Computed values

Ti2AlN (0001) on top of AlN (10-10) by r2SCAN+rVV10 => d_min (film–substrate) 2.02 angstrom, interface dipole barrier 1.08 eV
SrSnO3 (101) on top of BiInO3 (110), coincidence cell 3 by r2SCAN+rVV10 => separation work 1.49 J/m^2, d_min (film–substrate) 2.00 angstrom, interface dipole barrier -0.122 eV
ZrCrSi4C6 in Pmm2, orthorhombic, -3% uniaxial strain along [001], other dimensions held by SCAN => magnetic moment per atom 0.16 μB per atom
BaNiPdGe2 in I-4m2, tetragonal by DFT (r2SCAN) => mean Bader basin volume V_Bader of Ba 26.5 Å³, mean Bader basin volume V_Bader of Ni 15.8 Å³, mean Bader basin volume V_Bader of Pd 20.6 Å³, mean Bader basin volume V_Bader of Ge 22.1 Å³
Sr3Y3MgSe8 in R-3m, rhombohedral by r2SCAN+rVV10 => plasma energy 2.38 eV, RMS Fermi velocity 5.24 ×10⁵ m/s, ρλ 45.6 ×10⁻¹⁶ Ω m², minimum plasma frequency 2.32 eV, maximum Drude plasma frequency 2.41 eV, electrical resistivity times electron mean free path (ρ·λ) for transport along the best axis 44.9 ×10⁻¹⁶ Ω m²
RbVO(PO4) in P212121 by r2SCAN+U shifted to the HSE06 gap => optical absorption edge at 1 μm⁻¹ (direct transitions only) 4.45 eV, theoretical absorption onset relative to the band gap 0.07 eV, optical absorption edge at 10 μm⁻¹ (direct transitions only) 6.38 eV, direct contribution to the absorption coefficient at 589 nm 0.00 per μm, limiting efficiency of a 0.5-micrometre-thick solar cell based on the direct absorption spectrum 0.0 %
Na2TiSi4O11 in I4/m, tetragonal by DFT (r2SCAN) => theoretical smallest valence-to-conduction band separation at the same k-point 3.26 eV
Cu2MoO5 in P21/c, monoclinic by r2SCAN+U => maximum atomic magnetic moment μ_max 0.58 Bohr magnetons, μ_0M_s 0.00 T, energetic preference for ferromagnetism over the lowest-lying alternative ordering -61 meV per magnetic atom
La2Pd4AuGa3 in P-4m2 by DFT (r2SCAN) => plasma energy 4.34 eV, RMS Fermi velocity 5.03 ×10⁵ m/s, ρλ 13.9 ×10⁻¹⁶ Ω m², minimum plasma frequency 3.23 eV, maximum Drude plasma frequency 4.80 eV, electrical resistivity times electron mean free path (ρ·λ) for transport along the best axis 11.1 ×10⁻¹⁶ Ω m²
Ga4C3 in R-3m, rhombohedral, -0.8% biaxial strain in the (0001) plane by DFT-PBEsol => strain energy 2.049 meV atom⁻¹, average in-plane normal stress (+ tensile, − compressive) -3.401 GPa
CoNi in C2/m by DFT (r2SCAN) => magnetic moment per atom 1.30 μB per atom; vs measured: Co0.5Ni0.5 (alloy, fcc, Fm-3m): saturation moment per atom = 1.173 μB (298 K)
iron(II) orthosilicate in Pnma, orthorhombic, at 300 K by r2SCAN+U => phononic part of the thermal conductivity for heat flow along the crystallographic a axis 2.1 W m-1 K-1, κL,b 5.2 W m-1 K-1, c-axis lattice thermal conductivity 4.7 W m-1 K-1; vs measured: thermal conductivity = 3 W/(m K) (polycrystal, 94% dense, 295 K, quoted from Takeda et al.), thermal conductivity = 3.5 W/(m K) (296 K)
Sr2UVO6 in P21/c by r2SCAN+U => cell volume per atom 13.8 Å^3/atom
CuAuIn2Te4 in I-42m, tetragonal, at 300 K by r2SCAN+rVV10 => phononic part of the thermal conductivity for heat flow along the crystallographic a axis 0.92 W m-1 K-1, κL,b 0.92 W m-1 K-1, c-axis lattice thermal conductivity 0.75 W m-1 K-1
dimolybdenum nitride in P63/mmc, hexagonal, V_{N} (q = 0) center, N-rich by DFT (r2SCAN) => energy of formation 3.10 eV
InAl3As4 in P-43m, As on Al's site, in the growth that favours it most by r2SCAN with HSE06 band edges => charge-state +2 formation energy (EF at the VB maximum) 0.02 eV, charge-state +1 formation energy (EF at the VB maximum) 0.52 eV, charge-state 0 formation energy (EF at the VB maximum) 1.47 eV, charge-state -1 formation energy (EF at the VB maximum) 3.51 eV, charge-state -2 formation energy (EF at the VB maximum) 5.67 eV
Ti2MnRu in Fm-3m, cubic by DFT (r2SCAN) => PDOS(EF) of titanium 3d orbitals per eV per atom of Ti 0.36, PDOS(EF) of manganese 3d orbitals per eV per atom of Mn 1.14, PDOS(EF) of ruthenium 4d orbitals per eV per atom of Ru 0.24
NaCl-type caesium fluoride, mobile holes (h⁺) by HSE06 + SOC => maximum power factor divided by relaxation time at room temperature 38 ×10¹⁰ W/(m K² s), maximum power factor divided by relaxation time at 600 K 74 ×10¹⁰ W/(m K² s), maximum power factor divided by relaxation time at 900 K 99 ×10¹⁰ W/(m K² s)
La2AgGa in Fm-3m, cubic by r2SCAN+rVV10 => ΔEf -0.46 eV per atom
Pb3Sn2SeTe4 in R-3m, +1.6% biaxial strain in the (11-20) plane by hybrid DFT (HSE06) => lowest zone-center optical phonon frequency (negative if imaginary) -43.11 cm^-1
Ir2Ni in P-3m1, trigonal, -2% uniaxial strain along [11-20] by HISS => near-Fermi-level density of states (DOS, window half-width ≈ 0.2 eV) 0.426 states/eV per atom, spin polarisation near the Fermi level 11.11 %, maximum spin magnetic moment on a single atom 1.367 Bohr magnetons, strain energy 9.469 meV atom⁻¹, uniaxial tensile stress (negative in compression) -11.82 GPa
platinum monoboride in Cmcm, orthorhombic by DFT-PBEsol => lowest zone-center optical phonon frequency (negative if imaginary) -98.19 cm^-1
MgCl2·10H2O in C2/m, monoclinic by r2SCAN+rVV10 shifted to the HSE06 gap => refractive index along a* (λ = 589 nm) 1.53, refractive index nc at 589 nm 1.54, index of refraction along b at a wavelength of 589 nm 1.56
Cu1.5Ag1.5PS4 in Pmn21, orthorhombic, random-alloy phase by hybrid DFT (HSE06) => theoretical energy gap 2.33 eV; vs measured: undoped Ag1.5Cu1.5PS4 (alloy, Pmn21): band gap = 2.37 eV (diffuse reflectance)
cubic CaSiO3 perovskite in Pm-3m, Ta substituting for Ca, 1 in 8 by hybrid DFT (HSE06) => theoretical widest DOS gap near the Fermi level EF 4.217 eV, net magnetic moment of the simulation cell (spin only) 3 Bohr magnetons, maximum spin magnetic moment on a single atom 2.165 Bohr magnetons
Ba2Fe2O5 in P4/mmm, spins 90° spiral by DFT-PBEsol => magnetic moment per atom 0.00 μB per atom
Ni5CoBr12 in C2/m by r2SCAN+U+rVV10 => magnetic moment per atom 0.06 μB per atom
ordered Mg0.125Zn0.875Se in F-43m, cubic, mobile holes (h⁺) by r2SCAN + SOC => Seebeck coefficient at room temperature and a carrier concentration of 1e+18 cm⁻³ 511 μV K⁻¹, Seebeck coefficient at room temperature and a carrier concentration of 1e+19 cm⁻³ 315 μV K⁻¹, Seebeck coefficient at room temperature and a carrier concentration of 1e+20 cm⁻³ 140 μV K⁻¹, Seebeck coefficient at room temperature and a carrier concentration of 1e+21 cm⁻³ 49 μV K⁻¹
BaMgZnBi2 in Cmc21 by DFT-PBEsol => cell volume per atom 30.1 Å^3/atom
Ca2TbUO6 in R3, rhombohedral by hybrid DFT (HSE06) (remark: 4f levels left out) => theoretical energy gap 4.05 eV
Sm2Zn(SO4)2(TeO3)2 in P-1, triclinic by hybrid DFT (HSE06) (remark: 4f levels left out) => theoretical energy gap 5.84 eV
ErPdSn in P-62m, neutral Er vacancy, Er-rich by DFT (r2SCAN) => unrelaxed defect formation energy 3.64 eV, ΔM_tot (excluding 4f moments) 0.0 Bohr magnetons